First-principles data

HgCuLi2Cl6 (No. 1) by r2SCAN meta-GGA -> enthalpy of formation -1.25 eV atom⁻¹
K2AgAuF6 (I4/mmm) by r²SCAN with spin–orbit coupling -> SOC-induced valence-band spin splitting 0.00 meV, valence-band spin-splitting coefficient α 0.00 eV Å, energy separation of the spin-split conduction bands 0.00 meV, linear spin-splitting coefficient of the conduction band 0.00 eV Å
HgCdBeS3 (No. 8) by PET-OMAD-S+D3(BJ) (machine-learned potential) -> cell volume per atom 20.1 Å³/atom
InCu4Mg (111) (No. 216), top layer Mg, then Cu by r2SCAN meta-GGA -> electron work function 3.93 eV
Mo2Ti2NbS10 (No. 8), ultrathin sheet, 1-layer-thick film by r²SCAN+D3(BJ) -> energy of cleavage 0.46 J/m2
Ga2TeSe4 (No. 87), Va_{Se}, Δμ at the growth limit of lowest defect ΔH_f by r²SCAN+rVV10 with HSE06 band edges -> ΔE_f(q = +2) with the Fermi energy at the VBM 1.15 eV, ΔE_f(q = +1) with the Fermi energy at the VBM 2.23 eV, ΔE_f(q = 0) with the Fermi energy at the VBM 1.94 eV, ΔE_f(q = -1) with the Fermi energy at the VBM 2.51 eV, ΔE_f(q = -2) with the Fermi energy at the VBM 5.32 eV
amorphous 67.5SiO2·21.9Li2O·10.6B2O3 by r²SCAN+rVV10 (remark: a learned potential made the glass) -> harmonic specific heat at 500 K 1.16 kJ/(kg K), harmonic specific heat at 600 K 1.23 kJ/(kg K)
Ca4H6O (No. 137) by r2SCAN meta-GGA -> in-plane (ab) hole effective mass 5.5 m₀, hole effective mass along c 2.2 m₀
Tl2Pt2O7 (Fd-3m) by HSE06 with spin–orbit coupling -> electrical conductivity per relaxation time σ/τ of the undoped material at 900 K 0.00012 ×10¹⁸ per Ω m s
Cu2O (copper(I) oxide) (No. 39) by r²SCAN+U -> G 7 GPa, modulus of elasticity in tension 21 GPa; vs experiment: Cu2O (Pn-3m): Young's modulus 30.1 GPa; Cu2O (cuprite, Pn-3m): shear modulus 10.35 GPa
MgSrH4 (No. 36) by r2SCAN meta-GGA -> F_vib including zero-point energy at 50 K 124 meV/atom, F_vib including zero-point energy at 100 K 123 meV/atom, F_vib including zero-point energy at 200 K 116 meV/atom, F_vib including zero-point energy at 298 K 104 meV/atom, F_vib including zero-point energy at 600 K 43 meV/atom, F_vib including zero-point energy at 1000 K -83 meV/atom
AsTeS2 (No. 1) by r²SCAN+D4 (remark: without LO-TO splitting) -> highest Γ-point phonon frequency 375 cm^-1
Ag2HfF7 (C2/c) by r2SCAN meta-GGA (remark: the magnetic order is undecided) -> magnetization M 0.10 μB/atom
SnAu2F8 (No. 2), temperature: 300 by Boltzmann equation in the hybrid HSE06+D3 -> HSE06-BTE ⟨κ_l⟩ at 300 K 1.41 W/m·K, lowest principal lattice thermal conductivity (LTC) at 300 K from an HSE06 phonon BTE calculation 0.61 W/m·K, κ_L,max/κ_L,min at 300 K (HSE06, BTE) 3.15, mean ratio of phonon linewidth to phonon frequency at 300 K from the Boltzmann equation with HSE06 force constants 3.69 %, off-diagonal share of the lattice thermal conductivity at 300 K in an HSE06 BTE calculation 14.31 %
Cu2Al2Se3S (C2), at 300 K by r2SCAN meta-GGA -> κ_L along a 5.9 W/m·K, LTC along the b-axis 5.5 W/m·K, κ_L,c 5.7 W/m·K
NaGdS2O8 (No. 11) by r2SCAN meta-GGA -> absolute value of eQV_zz/h at the gadolinium nucleus 314 MHz, highest zero-field quadrupole resonance frequency of the Gd nuclei 166 MHz
AgTaO3/K0.5Na0.5SbO3 on GdScO3(001) by a dielectric-dependent hybrid with spin–orbit coupling -> ΔE_v (first layer relative to the second layer) 0.986 eV, calculated E_g(first layer) 3.28 eV, calculated E_g(second layer) 2.19 eV
Mg2CuAg (Fm-3m) by r2SCAN meta-GGA -> Cu-3d N(E_F) per eV per Cu atom 0.052, Ag-4d N(E_F) per eV per Ag atom 0.026
Cd2PbCl6 (No. 162) by r²SCAN+rVV10 -> occupied Cl 3p band centre relative to the VBM -1.80 eV
TaBaSe3 (No. 194) by r²SCAN with spin–orbit coupling (remark: The undoped crystal's own electrons and holes change the coefficient by 10 μV/K or more up to 10²¹ per cm³ at 300 K, up to 10²¹ at 600 K and up to 10²¹ at 900 K, and the second set's often at heavier doping and lower temperature too. Those values, of which some even have their sign reversed, hang on the overlap, and on giving electrons and holes the same relaxation time. r2SCAN can close a real gap) -> 300 K thermoelectric power (TEP) without doping 3 uV/K, 600 K thermoelectric power (TEP) without doping 4 uV/K, 900 K thermoelectric power (TEP) without doping 3 uV/K
La2Si3O9 (10-11) (No. 176), top layer SiO, then O, from the bulk band edges by r2SCAN meta-GGA -> surface ionization potential (IP) 6.67 eV
HgS2O6F2 (No. 147) by r²SCAN+rVV10 -> average QTAIM charge of Hg 1.35 e, average QTAIM charge of S 4.08 e, average QTAIM charge of O -1.34 e, average QTAIM charge of F -0.72 e
Bi3InS6 (R3m) by r²SCAN+rVV10 and r²SCAN -> α_e 0.839, E_b (electron polaron) 24 meV, polaron mass for electrons 0.29 m₀, Fröhlich polaron coupling constant for holes 1.56, binding energy E_pol of a hole polaron 46 meV, hole polaron effective mass 1.4 m₀
Ni4Ca4Si3 (No. 63) by r2SCAN meta-GGA -> L* 76, colour parameter a* 5, b* (CIELAB color) 3, chroma (C*_ab) 6